DFT results

We ran HSE06 on antiperovskite La₃SnN and found that its calculated band gap is 0.00 eV.
When Cs1 O8 S2 Sc1 [P3̄, trigonal] is calculated with HSE06, the calculated band gap is 6.80 eV.
When Br6 K2 Sn1 [P2₁, monoclinic] is calculated with HSE06, the calculated band gap is 2.81 eV.
When LiAlB4 [Immm] is calculated with PBE, the calculated band gap is 0.00 eV.
We ran r2SCAN+rVV10 on Ag2 Au1 Cs1 S2 [C2/m, monoclinic] and found that its calculated band gap is 1.95 eV.
As measured, BeTe (F-43m) has a band gap of 2.8 eV. When BeTe [F-43m] is calculated with PBEsol, the calculated band gap is 1.83 eV.
Experimentally, Cu1 O1 Se1 Y1 (P4/nmm) has an optical gap of 2.58 eV (polycrystal, bulk). When Cu1 O1 Se1 Y1 [P4/nmm, tetragonal] is calculated with HSE06, the calculated band gap is 2.43 eV.
We ran PBEsol on Be1 Cd1 Se1 Te1 [P3m1, trigonal] and found that its calculated band gap is 0.42 eV.
We ran HSE06@PBE on F6 Rb2 Si1 [Fm3̄m, cubic] (same cell size and shape as K₂SiF₆) and found that its calculated band gap is 10.38 eV.
We ran HSE06 on ZnAl3TiN5 [R3m] and found that its calculated band gap is 2.37 eV.
When Pr2FeCoSi6 [P4mm] is calculated with r2SCAN (remark: 4f levels left out), the calculated band gap is 0.00 eV.
We ran HSE06 on Al1 La1 O4 Sr1 [I4mm, tetragonal] and found that its calculated band gap is 4.56 eV.
We ran PBEsol on cubic perovskite CsHgF₃ (at 2.5 GPa) and found that its calculated band gap is 0.38 eV.
When strontiofluorite (SrF₂) ((001)-plane biaxial strain: -2.4%) is calculated with GW (G0W0@PBE), the calculated band gap is 10.22 eV.
When Be2 Lu1 Ru3 [P6/mmm, hexagonal] is calculated with r2SCAN, the calculated band gap is 0.00 eV.
We ran HSE06@PBE on Mg1 S1 Se1 Zn1 [Pmm2, orthorhombic] ((010)-plane biaxial strain: +2.4%) and found that its calculated band gap is 2.85 eV.
When K6 Mg1 Si8 [R3̄, rhombohedral] is calculated with r2SCAN, the calculated band gap is 2.02 eV.
We ran HSE06 on Ru1 Te1 Th1 [F4̄3m, cubic] and found that its calculated band gap is 0.73 eV.
We ran r2SCAN on Ba2 La1 O6 Ru1 [C2/m, monoclinic] and found that its calculated band gap is 1.16 eV.
When Bi1 S3 Sb1 [C2/m, monoclinic] is calculated with rVV10, the calculated band gap is 0.48 eV.
Experimentally, bulk As (Cmce) has a band gap of 0.29 eV (quoted from a scanning tunnelling study). We ran r2SCAN+D3(BJ) on a sheet of As [Cmce] (3 layers) and found that its calculated band gap is 0.41 eV.
We ran HSE06 on Au3Br2 [Cmcm] and found that its calculated band gap is 2.13 eV.
We ran HSE06 on K1 N4 Re1 Zn2 [P3, trigonal] and found that its calculated band gap is 2.75 eV.
When cristobalite-type BAsO4 [I-4] (at 10 GPa) is calculated with mBJ, the calculated band gap is 6.75 eV.
We ran r2SCAN on NaLi2Sn2 [I4/mmm] and found that its calculated band gap is 0.00 eV.
When MnV4N5 [Cm] is calculated with r2SCAN, the calculated band gap is 0.00 eV.
When Ge3As4 [Fd-3m] is calculated with HSE06, the calculated band gap is 0.00 eV.
We ran r2SCAN on N2 Nb1 V1 [P6̄m2, hexagonal] and found that its calculated band gap is 0.00 eV.
We ran r2SCAN on C2 Ti1 W1 [P6₃/mmc, hexagonal] and found that its calculated band gap is 0.00 eV.
When Bi2 K2 Sr1 Zn1 [R3̄m, rhombohedral] is calculated with HSE06, the calculated band gap is 0.74 eV.
Experiment gives LiMgBi (F-43m) a band gap of 0.4 eV (antifluorite type). When half-Heusler LiMgBi [F4̄3m, cubic] is calculated with HSE06, the calculated band gap is 1.07 eV.
When Cl2 Cs2 Fe2 O3 [R32, rhombohedral] is calculated with PBE, the calculated band gap is 1.49 eV.